Computed values

At the DFT (r2SCAN) level, orthorhombic HfTi₂AlN [Cmcm, no. 63] shows a field gradient Vzz (N) of -0.62 ×10²¹ V/m², a field gradient's asymmetry (N) of 0.03, a quadrupole coupling size (N) of 0.308 MHz and a highest NQR line (N) of 0.233 MHz. At the r2SCAN + SOC level, electrons in cubic SnSiF₆ [Fm-3m, no. 225] shows a highest power factor over relaxation time (300 K) of 15 ×10¹⁰ W/(m K² s), a highest power factor over relaxation time (600 K) of 36 ×10¹⁰ W/(m K² s) and a highest power factor over relaxation time (900 K) of 51 ×10¹⁰ W/(m K² s). At the DFT (PBEsol) level, CuAl2-type AgIn₂ shows a lowest optical phonon at the zone centre (negative if imaginary) of 51.74 cm⁻¹. At the r2SCAN with HSE06 band edges level, interstitial Ac in AcSF [P4/nmm] (in the growth that favours it most) (remark: further charges may be stable) shows a formation energy with Fermi level at valence band top (charge +3) of -1.74 eV and a formation energy with Fermi level at valence band top (charge +2) of 0.85 eV. At the hybrid DFT (HSE06) level, orthorhombic LiAlO₂ [Aem2, no. 39] shows a density of 2.678 g/cm³, a mean distance to the nearest neighbour of 1.768 Å, a lattice constant a of 6.400 Å, a lattice constant b of 6.134 Å and a lattice constant c of 8.329 Å. Measurements on LiAlO2 (γ-NaAlO2 type, P41212) find a density of 2.56 g/cm³. At the DFT (r2SCAN) level, Li2AgSn2 [I41/amd] shows an elastic constant (C11) of 86.6 GPa, an elastic constant (C12) of 18.7 GPa, an elastic constant (C13) of 40.1 GPa, an elastic constant (C33) of 62.2 GPa, an elastic constant (C44) of 34.8 GPa and an elastic constant (C66) of 14.0 GPa. At the r2SCAN with HSE06 band edges level, Cr at the Mg position (Cr_Mg) in trirutile MgTa₂O₆ (under the most favorable growth conditions for the defect) shows a formation energy with Fermi level in mid gap of -1.47 eV. According to r2SCAN + SOC, trigonal CsKPdF₆ [P3m1, no. 156] has a r2SCAN gap with the coupling of 2.72 eV. According to hybrid DFT (HSE06), enargite-type Cu₃PSe₄ (-3% (001) biaxial strain, out-of-plane dimension fixed) has a calculated smallest direct gap of 1.365 eV. Experimentally, unstrained Cu3PSe4 (Pmn21) has a band gap of 1.35 eV (optical band gap). According to TPSS, fluorite-type PtAl₂ (+2.4% strain applied along the [111] axis) has a density of states within about 0.2 eV of the Fermi level of 0.394 states/eV per atom, a mean Fermi velocity of 9.904 10⁵ m/s, an energy relative to the unstrained cell of 3.897 meV/atom and a uniaxial stress, positive in tension of 2.710 GPa. At the DFT (r2SCAN) level, BaPd2GaSn [P4/nmm] shows a unscreened plasma energy of free electrons of 4.19 eV, a least unscreened plasma energy over polarisations of 3.30 eV, a lowest plasmon of 11.34 eV, a plasmonic quality −ε1/ε2 at 633 nm of 0.79, a sunlight absorbed by an opaque piece of 35 % and a daylight through a 10 nm film of 42 %. According to HSE06 + SOC, Ca3Ga2P4 [C2/c] has a undoped conductivity over relaxation time (900 K) of 0.00019 ×10¹⁸ per Ω m s. At the r2SCAN+U level, BaCrSi4O10 [P4/ncc] shows a highest mode slope of 8.1 cm-1/GPa, a highest mode Gruneisen parameter of 0.53, a least Gruneisen parameter of modes from 50 cm-1 of -6.5 and a bulk modulus of 85 GPa. At the r2SCAN + SOC level, NiSi3P4 [I-42m] (remark: The undoped crystal's own electrons and holes change the coefficient by 10 μV/K or more up to 10¹⁹ per cm³ at 600 K and up to 10²⁰ at 900 K, and the second set's often at heavier doping and lower temperature too. Those values hang on the gap, and on giving electrons and holes the same relaxation time. r2SCAN usually makes a gap too narrow. HSE06 gives these bands a gap of 0.90 eV) shows a undoped Seebeck coefficient (a, 300 K) of -27 μV/K, a undoped Seebeck coefficient (a, 600 K) of -4 μV/K, a undoped Seebeck coefficient (a, 900 K) of -9 μV/K, a undoped Seebeck coefficient (c, 300 K) of 648 μV/K, a undoped Seebeck coefficient (c, 600 K) of 197 μV/K and a undoped Seebeck coefficient (c, 900 K) of 71 μV/K. At the DFT (r2SCAN) level, orthorhombic SrAgGa₂Ge [Imm2, no. 44] shows a resistivity times mean free path along worst axis of 30.3 ×10⁻¹⁶ Ω m². According to DFT (PBEsol), tetragonal Cu₅InSb [P4/mmm, no. 123] has a formation energy of 0.10 eV/atom.